Simulation summary

Sc₆As₂P₃Se [C2/m] | DFT (r2SCAN) | elastic stiffness C11 212 GPa | elastic stiffness C12 38.6 GPa | elastic stiffness C13 42.0 GPa | elastic stiffness C22 184 GPa | elastic stiffness C23 70.1 GPa | elastic stiffness C33 179 GPa
CaAgZnIn [F4̄3m] | DFT (r2SCAN) | intraband plasma frequency 5.93 eV | root-mean-square Fermi velocity 9.94 ×10⁵ m/s | product of resistivity and mean free path 14.4 ×10⁻¹⁶ Ω m²
C₁₆H₄₈Si₈ [P1̄] | hybrid DFT (HSE06) | calculated band gap 4.4 eV
(NH₃OH)₂SiF₆·2H₂O [C2/c] | r2SCAN+rVV10 | volume 8 Å³ per atom [experiment: volume = 8.07 Å³/atom (diffraction)]
CdGe3S4 [R-3m] | r2SCAN+rVV10 | formation enthalpy -0.3 eV/atom
V₃S(110) (I4̄2m) on YH₂(110) (Fm3̄m) | r2SCAN+rVV10 | work of interfacial separation 1.96 J/m2 | shortest interatomic distance across the interface 1.82 Å | ΔΦ (V₃S relative to YH₂) 2.32 eV
Y₃MnIn₃Ge₂ [P6̄2m] | DFT (r2SCAN) | Y 4d projected DOS at the Fermi level (states/eV per Y atom) 0.69 | Mn 3d projected DOS at the Fermi level (states/eV per Mn atom) 0.91 | In 5s projected DOS at the Fermi level (states/eV per In atom) 0.028 | In 5p projected DOS at the Fermi level (states/eV per In atom) 0.15 | Ge 4s projected DOS at the Fermi level (states/eV per Ge atom) 0.016 | Ge 4p projected DOS at the Fermi level (states/eV per Ge atom) 0.19
Sc₄ZrN₄ [I4/m] | DFT (LDA) | mean density of states in a window of roughly ±0.2 eV centred on EF 0.322 states/eV per atom
Sr2GaO4 [I4/mmm], on the lattice of Sr2AlO4 | SevenNet-0 (machine-learned potential) | lowest optical phonon frequency at Γ (imaginary shown as negative) 107.6 cm^-1
BaBi₆O₄(AsO₄)₄ [P1̄] | r2SCAN shifted to the HSE06 gap+SOC | photon energy hν at the 1 per micron onset of direct absorption 4.22 eV | calculated blueshift of the absorption onset from the bandgap 0.03 eV | photon energy hν at the 10 per micron onset of direct absorption 4.44 eV | optical absorption coefficient for vertical transitions at a wavelength of 589 nm 0.00 per μm | η_max of an ideal 0.5 μm thick solar cell (direct transitions only) 0.0 %
ZnS₁₋ₓSeₓ (x = 0.3125)/Cd₀.₃₁₂₅Mg₀.₆₈₇₅S₀.₄₃₇₅Se₀.₅₆₂₅ heterojunction on a (001) GaAs substrate | HSE06+SOC | conduction band step from ZnS₀.₆₈₇₅Se₀.₃₁₂₅ to Cd₀.₃₁₂₅Mg₀.₆₈₇₅S₀.₄₃₇₅Se₀.₅₆₂₅ -0.157 eV | calculated bandgap of ZnS₀.₆₈₇₅Se₀.₃₁₂₅ 2.679 eV | calculated bandgap of Cd₀.₃₁₂₅Mg₀.₆₈₇₅S₀.₄₃₇₅Se₀.₅₆₂₅ 2.831 eV
Ag₂SO₄(001) (Fddd) on PbS(100) (Fm3̄m) | r2SCAN+rVV10 | work of interfacial separation 0.65 J/m2 | shortest interatomic distance across the interface 2.48 Å | interfacial dipole 1.20 eV
amorphous Si50B44Al6 oxide | r2SCAN+rVV10 (remark: a learned potential made the glass) | density ρ 2.076 g/cm3 | tensile modulus 46.9 GPa | avg. CN of cations 3.56 | mean bond length 1.533 Å | formation energy E_f -2.79 eV/atom
La₂Ni₃Zn [Fmmm] | DFT (r2SCAN) | elastic stiffness C44 7.0 GPa | elastic stiffness C55 11.4 GPa | elastic stiffness C66 12.3 GPa
Rb2Ni3PdF12 [R-3m] | r2SCAN+U | hull distance 56 meV atom⁻¹ | density ρ 4.16 g/cm3
Ca₂CuO₃ [Immm], at 10 GPa | WC | mean density of states in a window of roughly ±0.2 eV centred on EF 0.113 states/eV per atom
V₄O₇F₅ [P1], at 600 K | r2SCAN+U | 100 × F_cubic/F_harmonic at classical thermal displacements 22 | percent of heat-carrying phonon scattering due to four-phonon processes 18 | 100 × κC/(κP + κC) 41
stannite-type Cu₂HgGeS₄, -2% biaxial strain in the (100) plane | DFT (r2SCAN) | volume 20 Å³ per atom [experiment: unstrained Cu2HgGeS4 (I-42m): volume = 19.84 Å³/atom (diffraction)]
La₃GaO₆ [Cmc2₁], at 600 K | DFT (r2SCAN) | frequency at 50% cumulative lattice thermal conductivity 46 cm^-1 | frequency at 90% cumulative lattice thermal conductivity 142 cm^-1
Sc₂InC [R3̄m] | DFT (r2SCAN) | R at λ = 450 nm 46 % | R at λ = 550 nm 47 % | R at λ = 633 nm 48 % | R at λ = 650 nm 49 %
Mn2Pd6Ag [C2/m] | DFT (r2SCAN) | elastic stiffness C46 -2.8 GPa
Mn₃GeC [I4/mcm], germanium–manganese anti-site defect pair, charge: 0 | DFT (r2SCAN) | formation energy of a close antisite pair 3.34 eV
FrKAt₂ [R3̄m] | r2SCAN+rVV10 | hull distance 37 meV atom⁻¹ | density ρ 5.23 g/cm3 | formation energy with SOC -1.382 eV/atom
ScMg₂Pd₂Zn [Pmc2₁] | DFT (r2SCAN) | Vzz(Sc) 1.34 ×10²¹ V/m² | quadrupole asymmetry parameter for scandium 0.74 | abs(CQ) for Sc 7.10 MHz | maximum scandium nuclear quadrupole resonance (NQR) frequency 1.43 MHz | Vzz(Zn) 2.73 ×10²¹ V/m² | quadrupole asymmetry parameter for zinc 0.92
(H₃O)CdCl₃ [Pnma] | r2SCAN+rVV10 shifted to the HSE06 gap | long-wavelength index of refraction 1.74 | ε_inf 3.01 | refractive index n (λ = 589 nm) 1.76 | birefringence Δn at long wavelengths 0.033 | optical birefringence at 589 nm 0.036 | Abbe's number 41
FeCoNiGa [F4̄3m] | r2SCAN+SOC | iron orbital moment m_orb for S ∥ a 0.041 μB | cobalt orbital moment m_orb for S ∥ a 0.049 μB | nickel orbital moment m_orb for S ∥ a 0.035 μB
Bi4V2O11 [P-1] | DFT (r2SCAN) | static dielectric constant 42 [experiment: Bi4V2O11 (phase not stated): static permittivity = 63 (combustion-synthesised material)]
ordered ReS₀.₇₅Se₁.₂₅ [P3m1] | r2SCAN+D3(BJ) (remark: doubtful: a missing or small moment may come from starting with too little spin, or none) | lowest optical phonon frequency at Γ (imaginary shown as negative) 17.29 cm^-1
SrIr [P6₃/mmc] | r2SCAN+rVV10 | Fermi-level density of states 0.73 per eV per atom
RbLiPr2S4 [Cmcm] | r2SCAN+rVV10 shifted to the HSE06 gap (remark: 4f levels left out) | calculated blueshift of the absorption onset from the bandgap 0.43 eV | photon energy hν at the 10 per micron onset of direct absorption 3.39 eV | optical absorption coefficient for vertical transitions at a wavelength of 589 nm 0.00 per μm | η_max of an ideal 0.5 μm thick solar cell (direct transitions only) 4.0 %
NaAg₂Cl₃ [I4/mmm], (100) face, 7.8 Å film | DFT-PBEsol | surface electron affinity χ 3.7 eV
Hf₄N₃ [R3m] | DFT (r2SCAN) | total ms (with SOC) 0.66 μB per formula unit